Simulation summary

crystal, space group, system, functional, remark, highest zone-center phonon [cm⁻¹], experimental value
orthorhombic SnSr₂O₄, Pbam, -, r2SCAN, without LO-TO splitting, 604, -
monoclinic Cd₂Na₂SSe₂, C2/m, -, PBEsol, without LO-TO splitting, 321, -
orthorhombic Zn₆Pd₃ZrHf₂, Imm2, -, r2SCAN, without LO-TO splitting, 218, -
tetragonal Al₃In₂P₅, I4̄m2, at 3 GPa, HSE06, without LO-TO splitting, 471, -
antifluorite K₂Se, Fm3̄m, -, r2SCAN+rVV10, without LO-TO splitting, 130, -
Ti2NP, R3m, -, PBEsol, without LO-TO splitting, 560, -
tetragonal CHN, -, at 1.5 GPa, HSE06+D3, without LO-TO splitting, 3201, -
spinel Sc₂MgS₄, -, -, r2SCAN, without LO-TO splitting, 363, -
monoclinic InFrS₂, C2/c, -, PBEsol, without LO-TO splitting, 337, -
orthorhombic MoInO₄, Cmmm, -, r2SCAN+U, without LO-TO splitting, 801, -
monoclinic C₈H₁₀N₂O₃, Cc, at 2 GPa, rVV10, without LO-TO splitting, 3219, -
Sn2Cl3Br, Cmcm, -, rVV10, without LO-TO splitting, 242, -
Mo4Se5STe2, P1, -, MACE-MPA-0+D3(BJ) (machine-learned potential), without LO-TO splitting, 377, -
trigonal Al₃B₃As₄Sb₂, P3m1, -1.5% biaxial strain in the (0001) plane, SevenNet-l3i5+D3(BJ) (machine-learned potential), without LO-TO splitting, 718, -
vacancy-ordered double perovskite PtCs₂Cl₆, Fm3̄m, -, r2SCAN+rVV10, without LO-TO splitting, 333, "highest zone-centre phonon = 335 cm⁻¹ (powder, Raman)"
orthorhombic RhMoV₆, Cmmm, -, PBEsol, without LO-TO splitting, 311, -
monoclinic CdBeSe₂, Cm, -2.25% biaxial strain in the (010) plane, PBEsol, without LO-TO splitting, 529, -
Ba2CaRuO6, I4/m, -, MACE-MPA-0 (machine-learned potential), not the ground state; without LO-TO splitting, 702, -
Zr2PtNiGe2, R3m, -, CAM-B3LYP, without LO-TO splitting, 249, -
rhombohedral AlInAsSb, R3m, -, r2SCAN, without LO-TO splitting, 331, -
Ti2WPd, P4/mmm, -, PBEsol, without LO-TO splitting, 315, -
monoclinic SnLaRbS₄, P2₁/m, -, r2SCAN+rVV10, has imaginary modes; without LO-TO splitting, 386, -
orthorhombic Sc₄Sb₃S, Cmmm, -, LDA, without LO-TO splitting, 272, -
trigonal RuMgAgF₆, P3̄1c, -, r2SCAN, without LO-TO splitting, 559, -